| Compound | Symmetry | Theory | Theoretical energy band gap [eV] | experimental value |
|---|---|---|---|---|
| TlMgSbBr₆ | P-31m | r²SCAN0 | 2.93 | - |
| Cs₂Pt | P-3m1 | HSE06+D3 | 1.82 | - |
| Li₃Fe₂HP₄O₁₄ | P-1 | hybrid DFT (HSE06) | 4.35 | - |
| Sn₂P₂Se₆ | Pc | hybrid DFT (HSE06) | 2.00 | band gap = 2.0 eV (77 K) |